{"compound": "Ga1 O3 Sc1", "space_group": "P6_3cm", "system": "at a temperature of 300 K", "method": "r2SCAN", "κ_lat [W m⁻¹ K⁻¹]": 13, "kL (no isotope scattering) [W m⁻¹ K⁻¹]": 13, "lattice thermal conductivity κL for 100 nm grains [W m⁻¹ K⁻¹]": 7.5, "lattice contribution to the thermal diffusivity [mm²/s]": 4.5, "constant-volume volumetric heat capacity ρc_v [MJ/(m³ K)]": 2.86, "anharmonic phonon line width in % of frequency (heat-capacity-weighted average)": 1.7}
{"compound": "Se5 Ti1", "space_group": "Cmcm", "method": "r²SCAN+D4", "sliding energy barrier [meV/Å^2]": 2.82, "sliding barrier ΔE_slide (larger value if there are two inequivalent gaps) [meV/Å^2]": 2.82}
{"compound": "C11H15Cl6NO3", "space_group": "P2_1", "method": "HSE06", "calculated Eg (direct) [eV]": 5.31, "calculated band gap with SOC [eV]": 5.31}
{"compound": "orthorhombic ZnGeN2", "system": "lithium substitutional on zinc", "method": "HSE06", "remark": "further charges may be stable", "acceptor ionization energy (0/-1) [eV]": 0.36, "(0/-1) acceptor level below the conduction band [eV]": 2.89}
{"compound": "Y3Au2Zn4", "space_group": "C2/m", "method": "r2SCAN", "volume [Å³/atom]": 20.3}
{"compound": "Al3 Ga1 P2 Sb2", "space_group": "Amm2", "method": "HSE06", "volume [Å³/atom]": 24.6}
{"compound": "a-La0.56Al0.44O0.913N0.391", "method": "r²SCAN+rVV10", "remark": "a learned potential made the glass", "phonon heat capacity Cv(100 K) in the harmonic approximation [J/g·K]": 0.179, "phonon heat capacity Cv(150 K) in the harmonic approximation [J/g·K]": 0.258, "phonon heat capacity Cv(200 K) in the harmonic approximation [J/g·K]": 0.319, "phonon heat capacity Cv(250 K) in the harmonic approximation [J/g·K]": 0.365, "phonon heat capacity Cv(300 K) in the harmonic approximation [J/g·K]": 0.399, "phonon heat capacity Cv(400 K) in the harmonic approximation [J/g·K]": 0.442}
{"compound": "Cu1 F6 Na1 Ni1", "space_group": "P-31c", "method": "r²SCAN+U", "volume [Å³/atom]": 12.2}
{"compound": "Co2Sn2Ge", "space_group": "P6/mmm", "system": "no spin", "method": "r2SCAN", "volume [Å³/atom]": 18.9}
{"compound": "YAg3Al2", "space_group": "Cmcm", "method": "r2SCAN", "average Bader volume of Y [Å3]": 17.6, "average Bader volume of Ag [Å3]": 24.9, "average Bader volume of Al [Å3]": 12.0}
{"compound": "Br", "space_group": "I-43m", "experiment": "Br (Cmce): volume 33.99 Å³/atom (250 K, diffraction)", "method": "rev-vdW-DF2", "volume [Å³/atom]": 54.3}
{"compound": "Ge1 Pt2 Sr1", "space_group": "Pnma", "method": "r2SCAN", "unscreened Drude plasma energy [eV]": 3.61, "smallest principal Drude plasma energy ħω_p [eV]": 2.99, "lowest bulk plasmon energy [eV]": 13.14, "solar absorptance of an opaque sample [%]": 49, "visible transmittance T_vis at a film thickness of 10 nm [%]": 26, "spectral width of the indefinite-permittivity range [eV]": 0.00}